Calculated properties

crystal & space group & case & experiment & theory & remark & result \\
\hline
BaVO₂H & P4/mmm, tetragonal & - & - & r2SCAN & - & frequency of the lowest Γ-point optical mode (negative values denote imaginary frequencies) 162.9 cm⁻¹ \\
rutile titania & - & sheared by +3.6% between the [110] and [001] axes & unstrained TiO2 (rutile, P42/mnm): band gap = 3.0 eV (direct) & HSE06 & - & calculated band-gap energy 3.38 eV \\
ScV3O9 & C2/c & - & - & r2SCAN & - & frequency of the most intense Raman mode 1011 cm⁻¹; area percentage of the strongest Raman peak 26; Raman scattering efficiency of the most intense mode 410 ×10⁻⁹ per cm per sr; sum of the scattering efficiencies of all Raman lines 1600 ×10⁻⁹ per cm per sr; ⟨ε_∞⟩ 3.72 \\
C15H20Cl2NRh & P21/m & - & - & HSE06 & - & calculated minimum vertical gap between the valence and conduction bands 3.77 eV; bandgap calculated with spin–orbit coupling (SOC) 3.74 eV \\
Mn₂RhSe₄ & C2/m, monoclinic & - & - & r2SCAN & - & shortest Mn–Se distance 2.49 Å; shortest Rh–Se distance 2.52 Å \\
AgInTe2 & P-4m2 & - & - & r2SCAN+SOC & The undoped crystal's own electrons and holes change the coefficient by 10 μV/K or more up to 10¹⁸ per cm³ at 300 K, up to 10¹⁹ at 600 K and up to 10²⁰ at 900 K, and the second set's often at heavier doping and lower temperature too. Those values, of which some even have their sign reversed, hang on the gap, and on giving electrons and holes the same relaxation time. r2SCAN usually makes a gap too narrow. HSE06 gives these bands a gap of 0.45 eV & undoped electrical conductivity over relaxation time along the a axis at room temperature 0.082 ×10¹⁸ per Ω m s; undoped electrical conductivity over relaxation time along the a axis at 600 K 0.56 ×10¹⁸ per Ω m s; undoped electrical conductivity over relaxation time along the a axis at 900 K 1.5 ×10¹⁸ per Ω m s; ratio of c-axis electrical conductivity to relaxation time at room temperature without doping 0.064 ×10¹⁸ per Ω m s; ratio of c-axis electrical conductivity to relaxation time at 600 K without doping 0.48 ×10¹⁸ per Ω m s; ratio of c-axis electrical conductivity to relaxation time at 900 K without doping 1.3 ×10¹⁸ per Ω m s \\
MgAl₂O₄ (magnesium aluminum oxide) & R3m, rhombohedral & - & MgAl2O4 (Fd-3m): volume = 9.42 Å³/atom (diffraction) & r2SCAN & - & V/N 9.4 Å3/atom \\
BaCa₂Al₂Ge₂ & Immm, orthorhombic & - & - & r2SCAN & - & modulus of the calcium nuclear quadrupole coupling e²Qq/h 1.00 MHz; position of the highest-frequency peak in the calcium NQR spectrum 0.210 MHz; principal EFG component V_zz at the Al site -0.58 ×10²¹ V/m²; (V_xx − V_yy)/V_zz at the Al site 0.58; modulus of the aluminum nuclear quadrupole coupling e²Qq/h 2.07 MHz; position of the highest-frequency peak in the aluminum NQR spectrum 0.588 MHz \\
Y₂NiB₄O₁₀ & P2₁/c, monoclinic & 600 K & - & r2SCAN+U & - & heat-carrier mean free path (median) 26 nm; median v_g of heat-carrying phonons 4.5 km/s; median heat-carrier lifetime 6.0 ps \\
NaAlSi & P63/mmc & - & - & revPBE0 & - & calculated E_g (direct) 1.732 eV \\
HfAu₅ & C2/m, monoclinic & - & - & r2SCAN & - & optical absorption per unit volume of a small spherical particle in water between 400 and 700 nm 15 μm²/μm³; optical absorption per unit volume of a small spherical particle in water between 700 and 1350 nm 6.2 μm²/μm³ \\
MgO (magnesia) & - & migration of the N_O–Va_O pair, singly positive & - & RPA+ on r2SCAN's orbitals & this method missed its lab check & migration barrier in all three dimensions 2.46 eV \\